When triclinic CdGaAlSTeSe2 [P1] is calculated with PET-MAD-S 1.6+D3(BJ) (machine-learned potential), the formation enthalpy is -0.81 eV atom⁻¹.

When KNaZrCl6 [I-4] is calculated with PET-MAD-S 1.6 (machine-learned potential), the formation enthalpy is -2.18 eV atom⁻¹.

When orthorhombic Zr2SnO5 [Cmcm] is calculated with r2SCAN+rVV10, the formation enthalpy is -2.97 eV atom⁻¹.

When Zr3Hf2NbN6 [P3m1] is calculated with DFT-PBEsol, the formation enthalpy is -1.79 eV atom⁻¹.

We ran DFT-PBEsol on Al2CS [I-42d] and found that its formation enthalpy is -0.58 eV atom⁻¹.

Measurements on LiFePO4 (Pnma) find a formation enthalpy of -1616 kJ/mol (high-temperature drop calorimetry). When LiFePO4 [Pnma] is calculated with DFT-PBEsol, the formation enthalpy is -1.97 eV atom⁻¹.

When monoclinic Y2VTe5 [C2/m] is calculated with r2SCAN+rVV10, the formation enthalpy is -1.18 eV atom⁻¹.

When monoclinic Rb2USnS4 [P2/m] is calculated with r2SCAN+rVV10, the formation enthalpy is -1.41 eV atom⁻¹.

When rhombohedral SrCa2In4O9 [R32] is calculated with N12, the formation enthalpy is -1.97 eV atom⁻¹.

We ran DFT-PBEsol on CaMoSe4 [I41/a] and found that its formation enthalpy is -0.64 eV atom⁻¹.

We ran DFT (r2SCAN) on a statistically disordered mixed crystal of Lu0.125Gd0.875TaO4 [P2/c] and found that its formation enthalpy is -3.51 eV atom⁻¹.

We ran optB86b-vdW on orthorhombic ScMg2 [Cmcm] (remark: doubtful: it includes the strain energy of another functional's geometry) and found that its formation enthalpy is 0.00 eV atom⁻¹.

We ran hybrid DFT (HSE06) on Ba2SrS3 [Immm] (remark: doubtful: it includes the strain energy of another functional's geometry) and found that its formation enthalpy is -2.28 eV atom⁻¹.

We ran DFT (r2SCAN) on NaAgFe2S4 [Pc] and found that its formation enthalpy is -0.53 eV atom⁻¹.

When monoclinic KSr3Nb8O16 [P2_1/m] (no spin) is calculated with DFT (r2SCAN), the formation enthalpy is -2.82 eV atom⁻¹.

We ran DFT (r2SCAN) on trigonal SnCd3STe3 [P3m1] and found that its formation enthalpy is -0.47 eV atom⁻¹.